When Ga2RhV5 in P-4m2 is calculated with r²SCAN, the DOS within ~0.2 eV of EF is 0.535 states/eV per atom.
When ZnAuPdBa in R3m is calculated with r²SCAN, the N(EF) including spin-orbit coupling is 0.32 per eV per atom.
When HfBaAs2O8 in P-3m1 is calculated with PBEsol, the volume is 16.1 Å3/atom.
When SnIr2Mg in P4/mmm is calculated with r²SCAN, the reflectivity for light of wavelength 450 nm is 41 %, the reflectivity for light of wavelength 550 nm is 48 %, the reflectivity for light of wavelength 633 nm is 51 % and the reflectivity for light of wavelength 650 nm is 52 %.
When the rock salt YSb (110) surface in Fm-3m (terminated by a half-occupied layer of YSb over YSb) is calculated with r²SCAN+rVV10, the direction-averaged surface stress (tensile positive) is 0.7 N/m.
When Cu3La in Pmmn is calculated with r²SCAN, the electron occupation of the 5d subshell per lanthanum atom is 2.4, the barycentre of the filled part of the La 5d band referenced to the Fermi energy is -2.20 eV, the electron occupation of the 4f subshell per lanthanum atom is 0.2, the barycentre of the filled part of the La 4f band referenced to the Fermi energy is -2.12 eV, the electron occupation of the 3d subshell per copper atom is 9.7 and the barycentre of the filled part of the Cu 3d band referenced to the Fermi energy is -3.21 eV.
We ran MS-B86bl on TiAl3-type InPd3 in I4/mmm ((001)-plane biaxial strain: -1%) and found that its theoretical electronic band gap is 0.00 eV.
When Cr2B in I4/mcm is calculated with PBEsol, the volume is 9.1 Å3/atom. Experimentally, it has a volume of 9.67 Å³/atom (diffraction).
We ran r²SCAN on Li2CmMo4PoO16 in P-4 and found that its net magnetisation is 0.00 μB per formula unit.
When MgB2C2N2 in P-3m1 is calculated with r²SCAN, the density is 3.48 g/cm^3 and the E_coh per atom is 6.06 eV atom⁻¹.
When AgGaTe2(110) [I-42d] covered by MoP(10-11) [P-6m2] is calculated with r²SCAN+rVV10, the minimum atom–atom distance between film and substrate is 2.52 Å and the interface dipole potential step ΔV is -0.52 eV.
We ran r²SCAN+rVV10 shifted to the HSE06 gap on C16H17ClO2Sn in Cc and found that its long-wavelength refractive index is 1.72, its electronic part of the relative permittivity (εel) is 2.98, its refractive index at 589 nm is 1.76, its long-wavelength Δn is 0.047, its Δn at 589 nm is 0.053 and its V-number is 29.
We ran r²SCAN on Np2CeNa3N6 in C2/m and found that its volume is 15.0 Å3/atom.
We ran PBEsol, with the gap widened to HSE06's on Ag2GaAlTe4 in I-4 and found that its ion-clamped dielectric constant (Eg increased to the HSE06 value) is 8.3 and its static dielectric constant with the band gap corrected to the HSE06 value is 10.5.
When the AlGa2CuSr (100) surface in I-4m2 (film thickness 8.4 Å) is calculated with r²SCAN+SOC, the workfunction is 3.75 eV.
We ran r²SCAN on Fe2Sr2LiN3 in C2/c and found that its magnetic moment per atom is 0.00 μ_B/atom.